Computed values

Pb₂Cd₂SSe₃ (Cm, monoclinic) was studied in r²SCAN, where its average volume per atom equals 25.4 Å^3/atom.

AgMg2InS4 (Cm) was studied in r²SCAN, where its average volume per atom equals 23.6 Å^3/atom.

Within r2SCANh, CdZn₃Se₃Te (Cm, monoclinic) is found to have an average volume per atom of 25.6 Å^3/atom.

Within r²SCAN, Zr2TaRu (Imm2) is found to have an average volume per atom of 18.8 Å^3/atom.

CsSbO₂ (C2/c, monoclinic) was studied in PBEsol, where its average volume per atom equals 23.4 Å^3/atom.

the rubidium lithium oxide RbLi₅O₆ (Imm2, orthorhombic) was studied in PBEsol, where its average volume per atom equals 11.3 Å^3/atom.

the copper silicide Cu₇Si (Fm3̄m, cubic) was studied in PET-OMAD-S (machine-learned potential), where its average volume per atom equals 11.4 Å^3/atom.

the sodium silver rhodium fluoride NaAgRhF₆ (P4₂nm, tetragonal) was studied in r²SCAN, where its average volume per atom equals 14.1 Å^3/atom.

the yttrium ruthenium phosphide YRu₃P₄ (P2₁/m, monoclinic) (NM calculation) was studied in r2SCAN+rVV10, where its average volume per atom equals 15.3 Å^3/atom.

Ta₆CoGa₂ intermetallic (P6̄2m, hexagonal) was studied in r²SCAN, where its average volume per atom equals 16.4 Å^3/atom.

Within r²SCAN, LaScSi3 (Cmcm) is found to have an average volume per atom of 20.2 Å^3/atom.

Within r²SCAN, half-Heusler LiAlSn is found to have an average volume per atom of 21.9 Å^3/atom.

K3NaNb4O12 (Im-3m) was studied in PBEsol, where its average volume per atom equals 12.6 Å^3/atom.

Within HSE06+D3, the yttrium bismuth oxide YBiO₄ (P2₁/c, monoclinic) is found to have an average volume per atom of 12.9 Å^3/atom.

wolframite-type iron(II) tungstate was studied in r2SCAN+U, where its average volume per atom equals 11.3 Å^3/atom. As measured, it has a volume of 11.25 Å³/atom (diffraction).

HgZnSeTe (Pmn2₁, orthorhombic) (-0.5% [100] uniaxial strain) was studied in PET-OMAD-S (machine-learned potential), where its average volume per atom equals 27.9 Å^3/atom.

Zr2SiGeO8 (I-4m2) (-1% biaxial strain in the (110) plane) was studied in rigid-ion Morse (force field), where its average volume per atom equals 11.3 Å^3/atom.

the lutetium bismuth oxide LuBi₃O₆ (R3̄, rhombohedral) was studied in HSE06, where its average volume per atom equals 17.2 Å^3/atom.

Within PBEsol, D022 NbAl3 (I4/mmm) is found to have an average volume per atom of 15.7 Å^3/atom.

Within r²SCAN, ZrNi5Al4 (P4/mmm) is found to have an average volume per atom of 12.6 Å^3/atom.

Within PBEsol, In₃B₂SbAs₄ (Imm2, orthorhombic) (-3.6% [100] uniaxial strain) is found to have an average volume per atom of 22.3 Å^3/atom.

the calcium titanium hydride CaTiH₄ (R3̄m, rhombohedral) was studied in MACE-MPA-0 (machine-learned potential), where its average volume per atom equals 9.3 Å^3/atom.

Within r2SCAN+U, Ca₁₂Fe₈Zr₇TiSi₄O₄₈ (P1̄, triclinic) is found to have an average volume per atom of 12.5 Å^3/atom.

Zr6W (R-3) was studied in r²SCAN, where its average volume per atom equals 22.0 Å^3/atom.